LaBeH5 [Imm2] by r2SCAN → Re ε$_{r}$ at 633 nm wavelength 7.4, imaginary part of the dielectric constant at a wavelength of 633 nm 1.9
Fe$_{5}$Ni$_{4}$ [I4/mmm] by r2SCAN → volume-specific absorption cross-section σ$_{abs}$/V of a small sphere in H₂O (400–700 nm) 15 μm²/μm³, volume-specific absorption cross-section σ$_{abs}$/V of a small sphere in H₂O (700–1350 nm) 4.4 μm²/μm³
SrZn2(AsO4)2 [P21/c], Sr vacancy, in the growth that favours it most by r2SCAN with HSE06 band edges (remark: further charges may be stable) → defect formation energy at the valence band maximum (q = +2) 3.55 eV, defect formation energy at the valence band maximum (q = +1) 4.52 eV, defect formation energy at the valence band maximum (q = 0) 4.98 eV, defect formation energy at the valence band maximum (q = -1) 5.71 eV, defect formation energy at the valence band maximum (q = -2) 7.89 eV
Cs$_{2}$BaSn$_{2}$Se$_{4}$ [C2/m] by r2SCAN+rVV10 → ΔE$_{hull}$ 30 meV atom⁻¹, cohesive energy 3.66 eV/atom, volumetric mass density 4.95 g/cm³, formation energy with SOC -1.265 eV/atom
BaSmCuTeSe$_{2}$ [Cmcm] by r2SCAN+rVV10 shifted to the HSE06 gap → refractive index at 589 nm for light polarized along a 2.93, refractive index n along [010] at λ = 589 nm 2.83, n (E ∥ c, λ = 589 nm) 2.96
Cs$_{2}$Zn$_{2}$AsP [C2/m] by MACE-MPA-0 (machine-learned potential) → B$_{0}$ 31 GPa
BaZn$_{3}$P$_{3}$ [Pm$\bar{3}$n] by r2SCAN → EFG asymmetry parameter η at the P site 0.00
FrCoF$_{6}$ [P$\bar{1}$] by r2SCAN+U → m$_{e}$* 32.00 m₀
TiMnTe$_{4}$ [C2/m], at 8 GPa by PBEsol+DMFT → largest long-lived d-shell local moment in the paramagnetic state 3.038 μ_B, maximum equal-time d-shell moment 3.289 μ_B
Sc$_{5}$BSe$_{4}$ [I4/m] by r2SCAN → single-crystal elastic constant C11 159 GPa, single-crystal elastic constant C12 43.8 GPa, single-crystal elastic constant C13 34.9 GPa, single-crystal elastic constant C33 217 GPa, single-crystal elastic constant C44 51.1 GPa, single-crystal elastic constant C66 52.5 GPa
Sr$_{2}$MgSbAs [Cmc2$_{1}$], electrons in the conduction band by HSE06 + spin-orbit coupling → maximum PF/τ at 600 K with a Seebeck coefficient of at least 100 μV/K in magnitude 14 ×10¹⁰ W/(m K² s)
Hf$_{2}$ZrNi$_{4}$As$_{4}$ [Pm] by r2SCAN → rms vibrational amplitude of Ni in the a direction at 298 K 0.087 Å, u$_{rms}$(Ni) along b at 298 K 0.078 Å, rms vibrational amplitude of nickel in the c direction at 298 K 0.076 Å, rms vibrational amplitude of As in the a direction at 298 K 0.070 Å, u$_{rms}$(As) along b at 298 K 0.067 Å, rms vibrational amplitude of arsenic in the c direction at 298 K 0.073 Å
ThFeAl [Imma] by r2SCAN → B$_{0}$ 86 GPa
CaF2 [P42/mnm] by r2SCAN+U → volumetric mass density 2.73 g/cm³; vs expt.: CaF2 (cubic, Fm-3m): density 3.18 g/cm³ (293 K)
triiron tetraselenide [I4$_{1}$] by HSE06 → computed bandgap energy 1.06 eV; vs expt.: Fe3Se4 (C2/m): band gap 0 eV (metallic, no gap)
TaNbRuPt [Pmmm], 99Ru Mössbauer spectrum by r2SCAN → chemical isomer shift of Ru relative to ruthenium metal -0.07 mm/s, Ru quadrupole interaction eQV_zz 0.12 mm/s, zz component of the Ru electric-field-gradient tensor in its principal axis system 1.58 ×10²¹ V/m², EFG asymmetry parameter η at the Ru site 0.56
Si$_{7}$N$_{9}$ [P2$_{1}$/m] by r2SCAN → volumetric mass density 2.94 g/cm³, energy above the lowest-energy combination of other phases 76 meV atom⁻¹, cohesive energy 5.92 eV/atom
La$_{3}$Co$_{7}$B$_{2}$ [C2/m] by r2SCAN (remark: metallic, and in good metals electrons carry most of the heat) → K/μ 2.44, longitudinal wave speed c$_{L}$ 4.42 km/s, transverse speed of sound 2.27 km/s, average acoustic velocity 2.55 km/s, Debye temperature T$_{D}$ 313 K, minimum lattice thermal conductivity κ$_{min}$ 0.85 W/m·K
LiAg$_{2}$SbSe$_{4}$ [I$\bar{4}$], point defect Cd$_{\mathrm{Ag}}$ (site 2 of 2), 1 in 8 by r2SCAN → computed largest gap near E$_{F}$ 0.599 eV, computed gap between the highest occupied and lowest unoccupied levels 0.000 eV
Y$_{4}$Fe$_{4}$Co$_{12}$B$_{3}$C [P$\bar{6}$m2] by r2SCAN → mean Y Bader volume 14.1 Å³, mean Fe Bader volume 13.2 Å³, mean Co Bader volume 13.0 Å³, mean B Bader volume 8.6 Å³, mean C Bader volume 9.1 Å³
MgCd$_{3}$S$_{4}$ [P$\bar{4}$3m], point defect V$_{\mathrm{Mg}}$ by r2SCAN+rVV10 with HSE06 band edges (remark: further charges may be stable) → trap level E$_{t}$ − E$_{v}$ (+2/+4) 0.06 eV, trap depth E$_{c}$ − E$_{t}$ (+2/+4) 2.63 eV, trap level E$_{t}$ − E$_{v}$ (-2/-1) 1.49 eV, trap depth E$_{c}$ − E$_{t}$ (-2/-1) 1.20 eV
Ag2ZnAl3 [P4/mmm] by r2SCAN → mean atomic volume 16.2 Å³ per atom
YAuSi [Pmmm] by r2SCAN → mean Y Bader volume 15.3 Å³, mean Au Bader volume 26.8 Å³, mean Si Bader volume 19.6 Å³
Cd$_{5}$Te$_{4}$Se [P3m1] by r2SCAN+rVV10 → average self-force constant of Cd 79 N/m, average self-force constant of Te 107 N/m, average self-force constant of Se 95 N/m
Cu2GeTe3 [Fdd2] by r2SCAN+rVV10 → number of electrons in occupied 3d states per Cu atom 9.8, occupied Cu 3d band center relative to the Fermi level -2.81 eV, number of electrons in occupied 4s states per Ge atom 1.5, occupied Ge 4s band center relative to the Fermi level -9.75 eV, number of electrons in occupied 4p states per Ge atom 2.4, number of electrons in occupied 5s states per Te atom 1.8
Ba$_{2}$NiTcO$_{6}$ [R$\bar{3}$m] by r2SCAN+U → electron density-of-states effective mass 7.4 m₀, effective density of states in the conduction band at 300 K 5.1e+20 cm⁻³, separation between the lowest conduction band and the next one of the same spin 0.00 eV, separation between the spin-up and spin-down conduction band minima 0.32 eV, m$_{h}$* 9.1 m₀, hole DOS effective mass 10 m₀
gallium(010)–gallium(II) sulfide monolayer interface by r2SCAN+rVV10 → work per unit area to rigidly separate the interface 0.222 J m⁻², interfacial spacing 3.643 Å, work function Φ of the contact 4.854 eV
Zr$_{4}$RhGe [I422] by r2SCAN → plasma energy ħω_p 2.74 eV, rms band velocity at the Fermi level 2.73 ×10⁵ m/s, bulk resistivity × electron mean free path 20.1 ×10⁻¹⁶ Ω m², lowest plasma frequency ω$_{p}$ 1.80 eV, largest intraband plasma frequency 4.02 eV, resistivity–mean free path product along the best axis 10.6 ×10⁻¹⁶ Ω m²
copper indium diselenide (110) (I$\bar{4}$2d)/gallium arsenide (110) (F$\bar{4}$3m) by r2SCAN+rVV10 with dielectric-dependent hybrid r2SCAN band edges (remark: this method missed its lab check) → electron barrier from GaAs into CuInSe$_{2}$ -0.76 eV
CaZrO$_{2}$(0001) [P6$_{3}$/mmc] by r2SCAN → surface energy 1.57 J m⁻²
Cs$_{2}$PbCl$_{5}$Br [I4mm] by PBEsol (remark: doubtful) → mean high-frequency relative permittivity 3.512, long-wavelength refractive index n$_{∞}$ averaged over polarisation directions 1.874
Ba$_{2}$AuCu [R3m] by r2SCAN+D4 → E$_{form}$ -0.35 eV/atom